DFT results

## Cs2SnCl6 [P-3m1], neutral Cs interstitial, 27-atom cell
r²SCAN+D3(BJ) results
remark: doubtful
calculated maximum gap around the Fermi energy: 2.513 eV
experimental value: undoped Cs2SnCl6 (Fm-3m): optical gap 4.39 eV (powder, UV-vis absorption edge)

## Co3Ni [Pm-3m], (111) surface, 6.0 Å film
PBEsol results
remark: doubtful
D(E) averaged from about 0.2 eV below to about 0.2 eV above EF: 1.280 states/eV per atom
DOS spin polarization near EF: -68.46 %

## Am2LaN3 [No. 12]
r2SCAN results
enthalpy of formation: -1.35 eV atom⁻¹

## CoCr7 [No. 229], two solute atoms far from each other
r2SCAN results
remark: doubtful
minimum distance between the two cobalt atoms: 5.065 angstrom

## junction between La0.5Bi0.5Al0.5Sc0.5O3 and SrTiO3 on a (001) La0.5Bi0.5Al0.5Sc0.5O3 substrate
a dielectric-dependent hybrid + SOC results
remark: this method failed a lab check: barrier for electrons
conduction band lineup (SrTiO3 measured from La0.5Bi0.5Al0.5Sc0.5O3): -0.737 eV

## Ca3SbO6 [No. 12]
r2SCAN results
saturation magnetisation μ_0M_s: 0.085 T
P(EF): -97 %

## Ga2AgZr [No. 123], at 1.5 GPa
r2SCAN results
min. optical phonon freq. at Γ (imag. as negative): 93.22 cm⁻¹

## a-(B2O3)0.538(SiO2)0.462
r²SCAN+rVV10 results
remark: a learned potential made the glass
harmonic cV at 100 K: 0.321 J/g·K
harmonic cV at 150 K: 0.468 J/g·K
harmonic cV at 200 K: 0.601 J/g·K
harmonic cV at 250 K: 0.720 J/g·K
harmonic cV at 300 K: 0.826 J/g·K
harmonic cV at 400 K: 0.998 J/g·K